Computed values

compound; symmetry; case; functional; remark; result; experimental value
La₆NSe₃S₂; C2/m; -; r2SCAN+rVV10; -; "wavelength (dip in reflectance) 540 nm; reflectance (dip in reflectance) 10 %"; -
lanthanum palladium aluminum germanide LaPdAlGe₂; I4̄m2; -; HSE06; -; calculated band gap 0.0 eV; -
calcium uranium oxide Ca₂UO₅; P2₁/c; -; r2SCAN; -; energy of formation -3.4 eV per atom; -
Mg₂OS; Pmmn; hole transport; r2SCAN + spin-orbit coupling; -; "Seebeck coefficient at 900 K (doping 1e+18 per cm³) 709 μV/K; Seebeck coefficient at 900 K (doping 1e+19 per cm³) 510 μV/K; Seebeck coefficient at 900 K (doping 1e+20 per cm³) 312 μV/K; Seebeck coefficient at 900 K (doping 1e+21 per cm³) 118 μV/K"; -
ZnIn2TeSe3; P1; In vacancy, site 1a at 0.49 0.52 0.0, in the growth that favours it most; r2SCAN+rVV10 with HSE06 band edges; further charges may be stable; formation energy with Fermi level at valence band top (charge -3) 5.80 eV; -
B1 SrO; -; -; r2SCAN; -; "electron density of states mass 1.2 m_e; effective density of conduction states at 300 K 3.3e+19 per cm³; distance to the next conduction band 4.39 eV; hole mass 1.4 m_e; hole density of states mass 4.8 m_e; effective density of valence states at 300 K 2.7e+20 per cm³"; -
intermetallic CsK₂Ga₉; I4̄m2; -; r2SCAN; -; "electron density of states mass 0.84 m_e; effective density of conduction states at 300 K 1.9e+19 per cm³; distance to the next conduction band 0.60 eV; hole mass 0.25 m_e; hole density of states mass 2.6 m_e; effective density of valence states at 300 K 1.1e+20 per cm³"; -
intermetallic Sc₂MnRh₃; P3̄m1; -; r2SCAN; -; energy of formation -0.9 eV per atom; -
intermetallic LaMg₃Ag; Pnma; -; r2SCAN; -; "mean Bader basin volume (La) 30.7 Å³; mean Bader basin volume (Mg) 15.7 Å³; mean Bader basin volume (Ag) 48.6 Å³"; -
YHfN2; R-3m; -; r2SCAN; -; "absorption of a small sphere in water (400 to 700 nm) 46 μm²/μm³; absorption of a small sphere in water (700 to 1350 nm) 2.9 μm²/μm³"; -
C₁₇H₁₈O₃; P1̄; -; r2SCAN+rVV10; -; "energy above hull 187 meV/atom; cohesive energy 4.95 eV/atom; density 1.33 g/cm³"; -
SrNbO2N; I4cm; -; r2SCAN + spin-orbit coupling; -; "valence spin splitting 30 meV; conduction spin splitting 0.00 meV"; -
barium zirconium nitride BaZrN₂; P4/nmm; at 300 K; r2SCAN; -; "lattice thermal conductivity within one 100 nm grain (a) 4.6 W/(m K); lattice thermal conductivity within one 100 nm grain (b) 4.6 W/(m K); lattice thermal conductivity within one 100 nm grain (c) 2.2 W/(m K)"; -
intermetallic Cu₃Ag; C2/m; -; r2SCAN; -; states at the Fermi level 0.29 per eV per atom; -
Zr6RhBi; Pm-3; -; r2SCAN; -; bulk modulus 112 GPa; -
β-TeO₃; -; -; DD-PBE0; -; calculated band gap 3.2 eV; band gap = 3.25 eV (VF3-type rhombohedral (phase I, beta-TeO3), powder)